Simulation summary

r²SCAN+rVV10 run on Fr5Am2S4ICl8 (Immm) finished: maximum local spin magnetic moment μ_spin within a sphere = 5.56 μ_B
r²SCAN run on AgAu3Al2 (C2/m) finished: reflectivity for light of wavelength 450 nm = 65 %, reflectivity for light of wavelength 550 nm = 66 %, reflectivity for light of wavelength 633 nm = 67 %, reflectivity for light of wavelength 650 nm = 68 %
r²SCAN+U run on Ca2ZrWO6 (P21/c) finished: calcium phonon band centre = 204 1/cm, zirconium phonon band centre = 235 1/cm, tungsten phonon band centre = 178 1/cm, oxygen phonon band centre = 407 1/cm
r²SCAN run on monoclinic HfO2, S-W pair (S_O–W_Hf) (remark: S_O–W_Hf(+6) may not be converged; the host may rearrange around S_O–W_Hf(+6); a level of S_O–W_Hf may be missing) finished: metastable (+6/+7) charge transition level above the VBM = -0.55 eV, metastable (+5/+6) charge transition level above the VBM = 0.87 eV
r²SCAN+rVV10 run on Hf2TaTe6 (C2/m) finished: Drude plasma frequency = 2.95 eV, Fermi velocity v_F (rms) = 4.98 ×10⁵ m/s, ρ·λ = 29.5 ×10⁻¹⁶ Ω m², ħω_p,min = 0.89 eV, largest principal plasma frequency = 3.66 eV, resistivity scaling figure of merit ρλ for the best axis = 19.3 ×10⁻¹⁶ Ω m²
r²SCAN run on Ni (R-3m) finished: unscreened free-carrier plasma energy ħω_p = 6.78 eV, lowest unscreened intraband plasma energy over electric-field directions = 6.01 eV, LSPR quality factor −ε′/ε″ (λ = 633 nm) = 0.72, solar energy absorption of an opaque layer = 26 %, light transmittance τ_v of a 10 nm layer = 19 %, width of the hyperbolic frequency range = 0.00 eV; vs experimental value: Ni (Fm-3m): plasma energy = 4.88 eV (Drude fit by eye to infrared optical constants)
HSE run on Sr3As4 (Fdd2), substitutional C impurity at the As site, 16b position, fractional coordinates 0.09, 0.5, 0.0 finished: (0/+1) charge transition level above the VBM = 0.70 eV, (0/+1) charge transition level below the CBM = 0.44 eV, (-1/0) charge transition level above the VBM = 1.03 eV, (-1/0) charge transition level below the CBM = 0.12 eV
r²SCAN run on TbIrSi (Pnma) finished: modulus of rigidity (G) = 73.7 GPa, Young's modulus E = 190 GPa, Poisson coefficient = 0.29, ρ_calc = 11.7 g/cm^3, bulk modulus of elasticity = 150 GPa, universal anisotropy = 1.0
r²SCAN shifted to the HSE06 gap run on AgCuZrS3 (Pnma) finished: theoretical energy difference ΔE (absorption onset minus band gap) = 0.32 eV, lowest photon energy with direct absorption coefficient α_dir ≥ 10 μm⁻¹ = 2.35 eV, coefficient of direct absorption for 589 nm light = 6.6 per μm, ideal solar cell efficiency for a 0.5 μm thick absorber with direct absorption only = 24.6 %
r²SCAN shifted to the HSE06 gap run on SiO2 (P1) finished: refractive index in the long-wavelength limit = 1.46, electronic dielectric constant = 2.12, real refractive index (589 nm) = 1.46, static electronic birefringence = 0.001, optical birefringence at 589 nm = 0.001, ν_d = 90; vs experimental value: SiO2 (quartz, P3121): refractive index = 1.544 (optical frequencies), size of the birefringence = 0.009 (approximate value); SiO2 (α-quartz, P3121): electronic permittivity = 2.4
PET-MAD-S 1.6 (machine-learned potential) run on In6GaAs7 (R3m) finished: mean atomic volume = 27.6 Å3/atom
r²SCAN run on Sr4Au (I4/m) finished: energy above the hull (EAH) = 60 meV/atom, cohesive energy = 2.42 eV/atom, ρ_calc = 4.19 g/cm^3, spin-orbit-corrected formation energy per atom = -0.305 eV/atom
PBEsol+DMFT run on Sc2ZrNiCu2Al3 (Amm2) finished: maximum PM-phase persistent d-shell moment = 0.028 μ_B, largest equal-time local magnetic moment of any d shell = 0.970 μ_B, m*/m_band = 1.020
Stillinger-Weber (force field) run on ZnS (R3m), (0001)-plane biaxial strain: +1.5% finished: lowest ω_opt(Γ) (< 0 if imaginary) = 58.57 1/cm
r²SCAN run on Mn2FeSi (F-43m) finished: mean atomic volume = 11.3 Å3/atom
GGA-PBEsol run on CsYIn2I4Br2 (P1), uniaxially strained by +2% along [001], zero transverse strain finished: lowest ω_opt(Γ) (< 0 if imaginary) = 24.45 1/cm, orientationally averaged electronic relative permittivity ε_r,∞ = 4.350, directionally averaged long-wavelength refractive index = 2.086
r²SCAN+rVV10 run on CsCdAmTe3 (Cmcm) finished: EFG V_zz (Cs) = 2.55 ×10²¹ V/m², η_Q(Cs) = 0.16, Cs NQCC (absolute value) = 0.211 MHz, frequency of the uppermost Cs NQR line = 0.045 MHz, EFG V_zz (Cd) = -4.77 ×10²¹ V/m², η_Q(Cd) = 0.23
r²SCAN+rVV10 run on BaMg2Sb2(01-12) slab (P-3m1) finished: E_surf = 0.68 J m⁻²
r²SCAN with hybrid band edges run on Nb2Zr2O9–4H-SiC interface (remark: a learned potential made the glass) finished: valence band discontinuity (barrier for holes from 4H-SiC into Nb2Zr2O9) = 2.33 eV
optB86b-vdW run on Ge2Se3 (P-3m1) finished: formation enthalpy = -0.21 eV/atom
r²SCAN run on La5B2N6 (C2/m), neutral B vacancy, B-rich growth conditions finished: formation energy before geometry optimization = 5.45 eV
r²SCAN run on Zr2BiP (P63/mmc) (remark: metallic, and in good metals electrons carry most of the heat) finished: B/G = 1.68, P-wave velocity V_P = 5.04 km s⁻¹, transverse speed of sound = 2.90 km s⁻¹, Debye-averaged speed of sound = 3.22 km s⁻¹, Debye characteristic temperature = 342 K, minimum phonon thermal conductivity = 0.77 W/m-K
r²SCAN run on Zr2Ti (Pnma) finished: ⟨q_Bader⟩(Zr) = 0.22 e, ⟨q_Bader⟩(Ti) = -0.44 e
r²SCAN run on HfAuCuAl (F-43m), constrained to the HfIrCuAl lattice finished: nearest-neighbor distance averaged over all atoms = 2.707 Å, ⟨d_NN⟩ (Au site, 8-fold coordination) = 2.707 Å